Computed values

compound	space group	measured	method	result
chalcopyrite magnesium silicon arsenide (MgSiAs2)	-	-	GGA-PBEsol	orientation-averaged linear thermal expansion coefficient αL(300 K) 2.882 10⁻⁶/K; Gruneisen gamma at 300 K 0.337; Cp at 300 K 89.12 J/(mol K); S_298.15 118.96 J/(mol K)
Pd2PtTe6	R-3	-	GGA-PBEsol	orientation-averaged linear thermal expansion coefficient αL(300 K) 10.98 10⁻⁶/K; Gruneisen gamma at 300 K 1.284; Cp at 300 K 223.38 J/(mol K); S_298.15 371.79 J/(mol K)
hafnium zirconium carbide HfZrC2	P4/mmm, #123	-	PET-OMAD-S (machine-learned potential)	orientation-averaged linear thermal expansion coefficient αL(300 K) 5.268 10⁻⁶/K; Gruneisen gamma at 300 K 1.397; Cp at 300 K 76.88 J/(mol K); S_298.15 76.12 J/(mol K)
roquesite (copper indium sulfide) (CuInS2)	-	-	r²SCAN	orientation-averaged linear thermal expansion coefficient αL(300 K) 8.366 10⁻⁶/K; Gruneisen gamma at 300 K 1.006; Cp at 300 K 92.28 J/(mol K); S_298.15 133.32 J/(mol K)
SiSeS	I2_12_12_1, #24	-	r²SCAN	orientation-averaged linear thermal expansion coefficient αL(300 K) 9.718 10⁻⁶/K; Gruneisen gamma at 300 K 0.521; Cp at 300 K 63.99 J/(mol K); S_298.15 82.29 J/(mol K)
rock-salt barium telluride (BaTe)	Fm-3m, #225	standard entropy = 99.6 J/(mol K) (298 K)	PET-OMAD-S (machine-learned potential)	orientation-averaged linear thermal expansion coefficient αL(300 K) 17.64 10⁻⁶/K; Gruneisen gamma at 300 K 1.637; Cp at 300 K 50.54 J/(mol K); S_298.15 101.88 J/(mol K)
alpha-cristobalite silicon dioxide (SiO2)	-	linear thermal expansion coefficient = 12.5 10⁻⁶/K (α-cristobalite, 293 to 373 K), linear thermal expansion coefficient = 52.7 10⁻⁶/K (low cristobalite, along c, 301 to 491 K), heat capacity = 45 J/(mol K) (low cristobalite, 298 K), standard entropy = 10.372 cal/(mol K) (α-cristobalite, 298 K); SiO2 (α-quartz, P3121): Grüneisen parameter = 0.668 (293 K, from measured expansion, bulk modulus and heat capacity)	GGA-PBEsol	orientation-averaged linear thermal expansion coefficient αL(300 K) 29.67 10⁻⁶/K; linear thermal expansion coefficient perpendicular to the c axis at 300 K 21.55 10⁻⁶/K; CTE ∥ c at 300 K 45.90 10⁻⁶/K; Gruneisen gamma at 300 K 0.659; Cp at 300 K 46.20 J/(mol K); S_298.15 47.61 J/(mol K)
A15 Mo3Sn	Pm-3n, #223	-	GGA-PBEsol	orientation-averaged linear thermal expansion coefficient αL(300 K) 6.472 10⁻⁶/K; Gruneisen gamma at 300 K 1.883; Cp at 300 K 95.84 J/(mol K); S_298.15 121.84 J/(mol K)
rock-salt indium monotelluride (InTe)	-	InTe (I4/mcm): heat capacity = 50.68 J/(mol K) (298.15 K, adiabatic calorimetry), standard entropy = 105.7 J/(mol K) (298 K)	PET-OMAD-S (machine-learned potential)	orientation-averaged linear thermal expansion coefficient αL(300 K) 25.68 10⁻⁶/K; Gruneisen gamma at 300 K 2.480; Cp at 300 K 52.04 J/(mol K); S_298.15 99.94 J/(mol K)
CoAl2	Fm-3m	-	r²SCAN	orientation-averaged linear thermal expansion coefficient αL(300 K) 9.151 10⁻⁶/K; Gruneisen gamma at 300 K 1.367; Cp at 300 K 68.55 J/(mol K); S_298.15 74.73 J/(mol K)
Cu2Ga2SeS3	C2, #5	-	PET-OMAD-S (machine-learned potential)	orientation-averaged linear thermal expansion coefficient αL(300 K) 7.760 10⁻⁶/K; Gruneisen gamma at 300 K 0.923; Cp at 300 K 183.28 J/(mol K); S_298.15 253.52 J/(mol K)
Al3As2N	Cmc2_1, #36	-	PET-OMAD-S (machine-learned potential)	orientation-averaged linear thermal expansion coefficient αL(300 K) 4.341 10⁻⁶/K; Gruneisen gamma at 300 K 0.663; Cp at 300 K 122.58 J/(mol K); S_298.15 135.12 J/(mol K)